Computed values

Al7P2As3N2 [R3m] by SCAN (remark: doubtful: it includes the strain energy of another functional's geometry) => formation energy -0.6 eV per atom
intermetallic Ti5Cu3 [P4/mmm] by r2SCAN meta-GGA => formation energy -0.1 eV per atom
sodium strontium bismuth sulfide NaSr2BiS4 [Imma] by r²SCAN+rVV10 => formation energy -1.6 eV per atom
V6Ga7 [Cm] by r2SCAN meta-GGA => formation energy -0.2 eV per atom
CrWO5 [P4/n] by r²SCAN+U => formation energy -2.0 eV per atom
Ba2PuPoO6 [P-1] by r²SCAN+U => formation energy -2.7 eV per atom
potassium praseodymium actinium oxide K3Pr2AcO6 [C2/m] by r2SCAN meta-GGA => formation energy -2.8 eV per atom
scandium tin carbide Sc3SnC2 [P63/mmc] by DFT-LDA => formation energy -0.7 eV per atom
intermetallic Mg6LaHf [P4/mmm] by r²SCAN-L => formation energy 0.0 eV per atom
HfO2 (hafnium oxide) [Pbcn], non-spin-polarized by HSE06 hybrid DFT => formation energy -3.6 eV per atom; vs expt.: HfO2 (P21/c): formation enthalpy -1145 kJ/mol (298 K, Barin thermochemical tables)
tantalum niobium carbide Ta2NbC2 [C2/c] by r2SCAN meta-GGA => formation energy -0.7 eV per atom
rubidium gold carbide RbAuC2 [P42/mmc] by AM05 => formation energy 0.2 eV per atom